Simulation summary

rhombohedral Cd₄ZnS₅ (space group R3m), free holes by HSE06 + spin-orbit coupling -> S at carrier concentration 1e+18 cm⁻³ and T = 300 K 537 μV/K, S at carrier concentration 1e+19 cm⁻³ and T = 300 K 342 μV/K, S at carrier concentration 1e+20 cm⁻³ and T = 300 K 167 μV/K, S at carrier concentration 1e+21 cm⁻³ and T = 300 K 65 μV/K
triclinic Cu₄In₃AlSe₈ (space group P1) by r²SCAN -> density ρ 5.48 g cm⁻³, E_hull (compound itself excluded from the hull) 3 meV per atom, cohesion energy 3.52 eV per atom
BaAgSb (space group P63/mmc) by PET-OMat-S (machine-learned potential) -> C44 21.20 GPa, polycrystalline Poisson's ratio ν (Hill average) 0.238, polycrystalline P-wave velocity 3.308 km s⁻¹, polycrystalline transverse sound velocity 1.940 km s⁻¹, Debye temperature from elastic constants 200.7 K
chondrodite Mg₅Si₂O₈F₂ by r2SCAN+rVV10 -> cell volume per atom 10 Å³ per atom [observed: volume 10.29 Å³/atom (296 K, diffraction)]
Ti4Ni2N (space group Fd-3m) by r²SCAN -> Drude plasma frequency 1.74 eV, √⟨v_F²⟩ 1.42 ×10⁵ m/s, ρλ 25.3 ×10⁻¹⁶ Ω m²
Ti2GeO (space group R3m) by RPA@r2SCAN -> E_f -1.4 eV per atom
triclinic AuO(OH) (space group P-1) by r²SCAN -> density-of-states mass of conduction electrons 1.9 m_e, effective density of states in the conduction band at 300 K 6.5e+19 per cm³, energy offset of the second conduction band from the first 1.23 eV, hole mass 1.5 m_e, effective hole mass for density of states calculations 1.7 m_e, VB effective density of states at 300 K 5.4e+19 per cm³
orthorhombic NiMn₅O₄(BO₃)₂ (space group Pmc2₁) by r2SCAN+U -> hole effective mass along b 2.2 m_e, m*_h,a 8.9 m_e, hole mass parallel to the c-axis 33 m_e
monoclinic Al₂Te₅ (space group Cc), on the lattice of In2Te5 by r2SCAN+D3(BJ) -> lowest Γ-point phonon frequency excluding acoustic modes (imaginary reported as negative) 15.28 cm-1
La2Cu3AlGe4 (space group P-4m2) by r²SCAN -> imaginary part of the interband dielectric function at 3 eV 18, imaginary part of the interband dielectric function at 5 eV 9.8
CsNaAl2Br8 (space group R-3) by r2SCAN+rVV10 -> E_f -1.6 eV per atom
orthorhombic CsRbInSb₂ (space group Pnma) by r2SCAN+rVV10 -> bulk elastic modulus 14 GPa
cubic Li₃GaN₂ (space group Ia-3) by r²SCAN -> bulk modulus (K) 108 GPa
GdCoSi3 (space group I4mm) by r²SCAN -> colour parameter L* 79, CIELAB a* -1, b* value 1, CIELAB chroma C* 1
orthorhombic K₂NaInAs₂ (space group Ibam), free holes by HSE06 + spin-orbit coupling -> S at carrier concentration 1e+18 cm⁻³ and T = 300 K 546 μV/K, S at carrier concentration 1e+19 cm⁻³ and T = 300 K 348 μV/K, S at carrier concentration 1e+20 cm⁻³ and T = 300 K 160 μV/K, S at carrier concentration 1e+21 cm⁻³ and T = 300 K 50 μV/K
orthorhombic Cu₃PSe₄ (space group Pmn2₁), neutral copper vacancy, site 4b at 0.25 0.32 0.49, Cu-rich by r²SCAN -> defect formation energy (no ionic relaxation) 0.24 eV
orthorhombic Ag₂InAs (space group Pmm2) by r2SCAN+rVV10 -> density ρ 7.45 g cm⁻³, E_hull (compound itself excluded from the hull) 107 meV per atom, cohesion energy 3.08 eV per atom, density of states at the Fermi energy 0.19 per eV per atom
β-Si3N4 (space group P63/m), C on N's site next to C on N's site by HSE (remark: shallow levels aren't counted) -> max. stable charge state 0 e, most negative stable charge state -2 e
α-Ti₂Se (010)/bcc Mo (110) by r2SCAN+rVV10 -> work of interfacial separation 3.80 J/m², shortest nearest-neighbor distance across the interface 2.45 Å, contact potential difference -0.97 eV
NbRh5Zn2 (space group I4/mmm) by r²SCAN -> reflectivity at 450 nm 65 %, reflectivity at 550 nm 65 %, reflectivity at 633 nm 65 %, reflectivity at 650 nm 66 %
monoclinic Ti₈Nb₂Ir (space group C2/m) by r²SCAN -> cell volume per atom 17 Å³ per atom
Sr6RhIr (space group Amm2) by r2SCAN+rVV10 -> imaginary part of the interband dielectric function at 3 eV 7.0, imaginary part of the interband dielectric function at 5 eV 2.3
tetragonal InPS₄ (space group I-4) by GGA-PBEsol -> E_f -0.4 eV per atom
orthorhombic Zr₂TiN₄ (space group Pnma) by r²SCAN -> calculated band gap 0.1 eV